DFT results

antifluorite Na2Se in Fm-3m, -3% uniaxial strain along [001] by LDA -> volume 24 Å³ per atom [experiment: unstrained Na2Se (Fm-3m): volume = 26.31 Å³/atom (diffraction)]
lead(IV) oxide in Fm$\bar{3}$m, No. 225 by r2SCAN -> volume 13 Å³ per atom [experiment: PbO2 (P42/mnm): volume = 13.88 Å³/atom (diffraction)]
InSnF3 in R3m by r2SCAN -> volume 24 Å³ per atom
K$_2$AcNb$_3$O$_9$ in P4/mmm, No. 123 by r2SCAN -> volume 13 Å³ per atom